Cu5SbS4 (space group Cmc21) | r²SCAN+rVV10 | average volume per atom 17.4 Å³/atom
LiTlI2 (space group I4/mcm) | DFT (LDA) | average volume per atom 29.9 Å³/atom
Ba₂BrN (space group No. 12) | PET-OMAD-S (machine-learned potential) | average volume per atom 28.5 Å³/atom
graphite (C) (space group No. 194), +1.2% (0001) biaxial strain | r²SCAN+rVV10 | average volume per atom 9.0 Å³/atom [experimental value: unstrained C (P63/mmc): volume 8.82 Å³/atom (diffraction)]
rubidium indium telluride (RbInTe₂) (space group No. 15) | DFT-PBE | average volume per atom 44.0 Å³/atom
PdPt3S4 (space group Pmmm) | HSEsol | average volume per atom 18.2 Å³/atom
BaCd2P2 (space group P-3m1) | r²SCAN+rVV10 | average volume per atom 25.3 Å³/atom
CsCl (space group F-43m) | DFT-PBE | average volume per atom 59.6 Å³/atom [experimental value: CsCl (Pm-3m): volume 35.04 Å³/atom (diffraction)]
InGaAs2 (space group R-3m) | DFT-PBE | average volume per atom 21.7 Å³/atom
inverse spinel FeMn₂O₄ (space group No. 74) | PBE+U | average volume per atom 11.6 Å³/atom
CaZn2Al2 (space group I4/mmm) | r²SCAN+rVV10 | average volume per atom 18.8 Å³/atom
potassium gold telluride (KAu₃Te₂) (space group No. 12) | DFT-r2SCAN | average volume per atom 27.2 Å³/atom
barium gadolinium bismuth oxide (Ba₂GdBiO₆) (space group No. 148) | DFT-PBE | average volume per atom 16.6 Å³/atom
CdO (space group P42/mnm) | DFT-PBE | average volume per atom 18.0 Å³/atom [experimental value: CdO (Fm-3m): volume 12.94 Å³/atom (diffraction)]
Au2CuAl (space group Fm-3m) | DFT-r2SCAN | average volume per atom 15.1 Å³/atom
CaIrB2 (space group Pnma) | DFT-PBEsol | average volume per atom 12.2 Å³/atom
TlVCl3 (space group P63/mmc) | r²SCAN+U | average volume per atom 25.3 Å³/atom
SrLa₂Pt₂ intermetallic (space group No. 127) | DFT-PBE | average volume per atom 28.0 Å³/atom
face-centered cubic Rh | PET-OMAD-S (machine-learned potential) | average volume per atom 13.5 Å³/atom [experimental value: volume 13.75 Å³/atom (diffraction)]
CaZn2Se3 (space group Cmc21) | DFT-PBE | average volume per atom 26.9 Å³/atom
cubic Li₃Sb, ε_[111] = -1%, uniaxial | vdW-DF-cx | average volume per atom 17.7 Å³/atom [experimental value: unstrained Li3Sb (Fm-3m): volume 17.75 Å³/atom (diffraction)]
RhTe (space group P63/mmc) | DFT-PBE | average volume per atom 21.1 Å³/atom [experimental value: volume 19.51 Å³/atom (diffraction)]
B₂CLaNi₂ (space group No. 139) | PET-OMAD-S (machine-learned potential) | average volume per atom 11.4 Å³/atom
lanthanum sulfide (La₂S₃) (space group No. 164) | DFT-PBE | average volume per atom 26.9 Å³/atom [experimental value: La2S3 (Pnma): volume 25.78 Å³/atom (diffraction)]
strontium bismuth copper telluride (SrBiCuTe₃) (space group No. 63) | r²SCAN+rVV10 | average volume per atom 30.1 Å³/atom
NaAlSiS4 (space group I-4) | DFT-r2SCAN | average volume per atom 23.6 Å³/atom
quartz-type BPO4 (space group P3221) | DFT-PBE | average volume per atom 10.0 Å³/atom [experimental value: volume 9.48 Å³/atom (diffraction)]
calcium bismuth aluminum oxide (Ca₂BiAlO₆) (space group No. 148) | DFT-HSE06 | average volume per atom 11.7 Å³/atom
La3Sn (space group P63/mmc) | r²SCAN+rVV10 | average volume per atom 31.6 Å³/atom [experimental value: La3Sn (Pm-3m): volume 33.65 Å³/atom (diffraction)]
ScAg2Ga (space group Fm-3m) | PET-OMAD-S (machine-learned potential) | average volume per atom 17.1 Å³/atom
WC-type TeZr, ε_[0001] = -2.4%, uniaxial | DFT-PBE | average volume per atom 24.0 Å³/atom [experimental value: unstrained TeZr (P-6m2): volume 23.63 Å³/atom (diffraction)]
mercury telluride (HgTe) (space group No. 216), under an applied pressure of 8 GPa | PET-MAD-S 1.6 (machine-learned potential) | average volume per atom 30.9 Å³/atom [experimental value: HgTe (F-43m) at ambient pressure: volume 33.50 Å³/atom (diffraction)]